| compound | symmetry | case | functional | remark | highest phonon wavenumber at q = 0 (without LO–TO splitting) [cm^-1] | expt. |
|---|---|---|---|---|---|---|
| monoclinic SnCu2S3 | - | - | LAK | without LO-TO splitting | 348 | - |
| Cu4IrTa | F-43m | - | hybrid DFT (HSE06) | without LO-TO splitting | 389 | - |
| Sn3Ru4Sc | I4/mmm | - | DFT (PBEsol) | without LO-TO splitting | 281 | - |
| cubic spinel Zn2GeO4 | Fd-3m | - | DFT (r2SCAN) | without LO-TO splitting | 753 | Zn2GeO4 (R-3): highest zone-centre phonon = 802 cm⁻¹ (micro-Raman) |
| PbSi5C6 | P-4m2 | - | DFT (r2SCAN) | without LO-TO splitting | 897 | - |
| AlGa2BP4 | Amm2 | uniaxial strain ∥ [010]: -4.5%, transverse dimensions constant | r2SCAN+D4 | without LO-TO splitting | 676 | - |
| InNi2Ti | Fm-3m | - | DFT-LDA | without LO-TO splitting | 227 | - |
| T′-La2CuO4 | I4/mmm | +3% biaxial strain in the (110) plane | PET-MAD-S 1.6 (machine-learned potential) | without LO-TO splitting | 465 | unstrained La2CuO4 (Cmce): highest zone-centre phonon = 684 cm⁻¹ (10 K, infrared reflectance with Kramers-Kronig analysis) |
| PbSr3Se4 | P4/mmm | - | DFT (PBEsol) | without LO-TO splitting | 156 | - |
| CaBaGe | Pnma | - | DFT (r2SCAN) | without LO-TO splitting | 181 | - |
| SnIn2As | P63/mmc | - | MACE-MPA-0 (machine-learned potential) | without LO-TO splitting | 128 | - |
| AlB4N5 | I-4 | under an applied pressure of 4 GPa | DFT (PBEsol) | without LO-TO splitting | 1046 | - |
| AgCuGa2O4 | P-6m2 | - | MACE-MPA-0 (machine-learned potential) | without LO-TO splitting | 660 | - |
| beta-ZrSi | - | under biaxial strain of +3% in the (010) plane, other dimensions fixed | DFT (r2SCAN) | without LO-TO splitting | 344 | - |
| PbAg2O2 | C2/c | +2.4% isotropic strain within the (010) plane | DFT (r2SCAN) | without LO-TO splitting | 469 | - |
| IrNa3H6 | Pnma | - | DFT (r2SCAN) | without LO-TO splitting | 2142 | - |